Computed values

orthorhombic PtSi by r2SCAN-L => mean atomic volume 15.4 Å³/atom; vs measured: volume = 14.79 Å³/atom (diffraction)
V3Mn2O8 (space group C2/m, monoclinic) by r2SCAN+U+rVV10 => ΔEf -2.35 eV per atom
AuLaTe2 (space group Pbcm, orthorhombic) by r2SCAN+rVV10 and r2SCAN => Froehlich coupling parameter of the electron polaron 0.491, e⁻ polaron binding energy 8.5 meV, electron polaron mass 0.28 m0, αh 0.632, binding energy of the hole polaron 10 meV
Ni20Ti3B6 (space group Fm-3m, cubic) by DFT (r2SCAN) => reflectance at a wavelength of 450 nm 57 %, reflectance at a wavelength of 550 nm 57 %, reflectance at a wavelength of 633 nm 63 %, reflectance at a wavelength of 650 nm 63 %
Mn7C3 (space group Pnma) by DFT (r2SCAN) => middle principal plasma frequency normalised by the highest 0.76, planar-surface αs 46 %, T_vis (daylight, 200 nm thick film) 0.00 %, −ε1/ε2 at 555 nm 0.00, R at 555 nm 51 %, reflectance difference between polarizations at 555 nm 4 points
MgCaTe2 (space group Cmcm, orthorhombic) by PET-OMAD-S+D3(BJ) (machine-learned potential) => lowest optical-branch frequency at the BZ center (negative for an imaginary mode) 38.65 1/cm
Cr12Pr2P7 (space group Pm, monoclinic) by DFT-PBE (remark: 4f levels left out) => calculated E_CBM − E_VBM over the mesh k-points only (may exceed the true Eg, taken as 0 if below 0.1 eV) 0.00 eV
a-Co18Fe67Nb8P7 by DFT (r2SCAN) (remark: a learned potential made the glass) => volumetric mass density 7.78 g/cm³
PbZn3Se2Te2 (space group Cm) by DFT (r2SCAN) => conduction-band effective mass 0.19 m0
Zn5La6Ca (space group Cmmm, orthorhombic) by DFT (r2SCAN) => mean atomic volume 27.8 Å³/atom
alpha-Ga4GeO8 (space group C2/m, monoclinic), at 600 K by DFT (r2SCAN) => κ-weighted median phonon group velocity for transport along the least conductive direction 2.6 km/s, median τ of heat-carrying phonons along the direction of lowest κ 7.9 ps
RbDyO2 (space group R-3m), Zr on Dy's site by DD-RSH-CAM (remark: further charges may be stable; 4f levels left out) => (+1/0) donor level above the valence band 6.19 eV, (+1/0) donor level below the conduction band 0.51 eV